When hexagonal RuW$_{6}$C$_{7}$ [#194] is calculated with r2SCAN, the bulk modulus is 396 GPa.
When cubic FeTlC$_{3}$O$_{4}$N [#198] is calculated with r2SCAN, the bulk modulus is 12 GPa.
We ran r2SCAN+U on triclinic Ca$_{2}$FeB$_{2}$O$_{6}$ [#2] and found that its bulk modulus is 114 GPa.
We ran PBEsol on monoclinic tellurium (Te) [#5] and found that its bulk modulus is 37 GPa. Experiment gives Te (P3121) a bulk modulus of 23 GPa (measurement temperature between 1 and 300 K).
We ran PBEsol on rock-salt barium polonide and found that its bulk modulus is 29 GPa.
When hexagonal Al$_{3}$PdIr$_{2}$Zr$_{3}$ [#189] is calculated with r2SCAN, the bulk modulus is 166 GPa.
We ran SevenNet-0 (machine-learned potential) on tetragonal TiScO [#129] and found that its bulk modulus is 205 GPa.
We ran PET-OMAD-S (machine-learned potential) on cubic Al$_{2}$AuPt [#225] and found that its bulk modulus is 158 GPa.
We ran SevenNet-0 (machine-learned potential) on Hf5C4S [R-3m] and found that its bulk modulus is 212 GPa.
We ran r2SCAN on 1:2 ordered perovskite barium magnesium tantalate and found that its bulk modulus is 146 GPa.
When rhombohedral Pt$_{7}$Ca$_{3}$B$_{2}$ [#166] is calculated with r2SCAN, the bulk modulus is 155 GPa.
When rhombohedral Zn$_{3}$PdCa$_{2}$ [#166] is calculated with r2SCAN, the bulk modulus is 66 GPa.
We ran r2SCAN+rVV10 on hexagonal Zn$_{3}$Ni$_{2}$Ca$_{6}$As$_{6}$ [#189] and found that its bulk modulus is 56 GPa.
We ran r2SCAN on δ-tungsten mononitride [#187] and found that its bulk modulus is 402 GPa. Experiment gives it a bulk modulus of 383 GPa.
We ran r2SCAN on Sc2Ni3PtGa2 [P3m1] and found that its bulk modulus is 140 GPa.
We ran r2SCAN on hexagonal NiZr$_{2}$SiP [#194] and found that its bulk modulus is 154 GPa.